Computed values

MoCoNi₃ (#8)
functional: r2SCAN
remark: doubtful
atomic volume: 11.5 A^3/atom

MoGa₂SbO₈ (#65)
functional: PET-OMat-S (machine-learned potential)
remark: not the ground state
atomic volume: 11.1 A^3/atom

ordered LaIn₀.₅Ga₀.₅ (#123)
functional: HSE06
atomic volume: 28.9 A^3/atom

Sr3CaIr2O9 (P21/c)
functional: r2SCAN
atomic volume: 13.2 A^3/atom
lab value: volume 13.20 Å³/atom (300 K, diffraction)

HfZr₂C₃ (#156), (0001) plane strained biaxially by +0.8%
functional: PBEsol
atomic volume: 16.0 A^3/atom

K2AgNiCl6 (I4/m)
functional: r²SCAN+U
atomic volume: 24.2 A^3/atom

AuIn₅S₄Se₄ (#111)
functional: SevenNet-0 (machine-learned potential)
atomic volume: 27.9 A^3/atom

sulvanite Cu3VS4 (P-43m)
functional: r²SCANh
atomic volume: 19.6 A^3/atom
lab value: volume 19.59 Å³/atom (diffraction)